{"compound": "LiAlCl4", "space_group": "P21/c", "method": "r2SCAN+rVV10", "B0 [GPa]": 15}
{"compound": "ordered In0.5Al0.5P", "space_group": "P3m1", "method": "PET-OMAD-S (machine-learned potential)", "B0 [GPa]": 73}
{"compound": "Ni3S2", "space_group": "R32", "method": "r2SCAN", "B0 [GPa]": 139}
{"compound": "EuNiSn2", "space_group": "Cmcm", "method": "r2SCAN", "B0 [GPa]": 63}
{"compound": "Sr3MgO4", "space_group": "Pm-3m", "method": "SevenNet-l3i5+D3(BJ) (machine-learned potential)", "B0 [GPa]": 94}
{"compound": "PbSm3Ga5O14", "space_group": "P3", "method": "r2SCAN", "B0 [GPa]": 137}
{"compound": "Zn2(NH2)F3", "space_group": "C2", "method": "r2SCAN+rVV10", "B0 [GPa]": 53}
{"compound": "Li3As", "space_group": "P63/mmc", "method": "PET-OMAD-S (machine-learned potential)", "B0 [GPa]": 34}
{"compound": "half-Heusler LiCdN", "space_group": "F-43m", "method": "PBEsol", "B0 [GPa]": 98}
{"compound": "Zr6InPb", "space_group": "Fm-3m", "method": "r2SCAN", "B0 [GPa]": 101}
{"compound": "TiAg2In", "space_group": "Fm-3m", "method": "LDA", "B0 [GPa]": 135}
{"compound": "InAuCuSb", "space_group": "P3m1", "method": "PET-OMat-S (machine-learned potential)", "B0 [GPa]": 79}
{"compound": "B3 BeTe", "method": "PBEsol", "B0 [GPa]": 60, "observed": "bulk modulus = 66.8 GPa"}
{"compound": "Mo2Al3", "space_group": "I4/mmm", "method": "PET-OMat-S (machine-learned potential)", "B0 [GPa]": 141}
{"compound": "NbAlC2", "space_group": "P3m1", "method": "PBEsol", "B0 [GPa]": 191}
{"compound": "ScGaAl2N4", "space_group": "P4mm", "system": "+1% uniaxial strain along [001]", "method": "PBEsol", "B0 [GPa]": 225}
{"compound": "B3N2P", "space_group": "I-4m2", "method": "PBEsol", "B0 [GPa]": 275}
{"compound": "cubic GaAs", "system": "-4.5% isotropic strain within the (111) plane", "method": "PBEsol", "B0 [GPa]": 94, "observed": "unstrained GaAs (F-43m): bulk modulus = 74.9 GPa (300 K)"}
{"compound": "alpha-GeTe", "space_group": "R3m", "system": "at 1 GPa", "method": "PBEsol", "B0 [GPa]": 50, "observed": "GeTe (R3m) at ambient pressure: bulk modulus = 36.7 GPa (resonant ultrasound spectroscopy at room temperature)"}
{"compound": "wurtzite ZnO", "system": "at 4 GPa", "method": "PBEsol", "B0 [GPa]": 165, "observed": "ZnO (wurtzite (B4), P63mc) at ambient pressure: bulk modulus = 144 GPa (ultrasonic pulse technique)"}
{"compound": "BeCdSSe", "space_group": "P3m1", "system": "-1.5% isotropic strain within the (0001) plane", "method": "PBEsol", "B0 [GPa]": 68}
{"compound": "InBP2", "space_group": "R3m", "method": "PBE", "B0 [GPa]": 79}
{"compound": "Zn2STe", "space_group": "R3m", "method": "PET-OMAD-S (machine-learned potential)", "B0 [GPa]": 58}
{"compound": "alpha-Ti", "space_group": "P63/mmc", "method": "PBE", "B0 [GPa]": 114, "observed": "bulk modulus = 109.4 GPa (isothermal, piston-cylinder compression)"}
{"compound": "Ta3VC2", "space_group": "P3m1", "method": "PBEsol", "B0 [GPa]": 259}
{"compound": "Ba2Cu3O4Cl2", "space_group": "I4/mmm", "method": "r2SCAN+rVV10", "B0 [GPa]": 59}
{"compound": "ordered In0.8Ga0.2P0.8As0.2", "space_group": "Imm2", "method": "LDA", "B0 [GPa]": 71}
{"compound": "EuPtCd", "space_group": "Pnma", "method": "r2SCAN", "B0 [GPa]": 76}
{"compound": "PbPdF6", "space_group": "R-3", "method": "r2SCAN+rVV10", "B0 [GPa]": 30}
{"compound": "perovskite BaSnO3", "method": "LDA", "B0 [GPa]": 167, "observed": "bulk modulus = 176 GPa (cubic perovskite, powder, 300 K, high-pressure synchrotron x-ray diffraction)"}
{"compound": "AlB2-type TaB2", "space_group": "P6/mmm", "system": "at 9 GPa", "method": "PET-OMAD-S (machine-learned potential)", "B0 [GPa]": 280, "observed": "TaB2 (AlB2-type hexagonal, P6/mmm): bulk modulus = 336.3 GPa (powder, equation of state from high-pressure X-ray diffraction)"}
{"compound": "zinc-blende AlP", "space_group": "F-43m", "system": "+3.6% shear strain between [110] and [001]", "method": "PBEsol", "B0 [GPa]": 86, "observed": "unstrained AlP (F-43m): bulk modulus = 95 GPa"}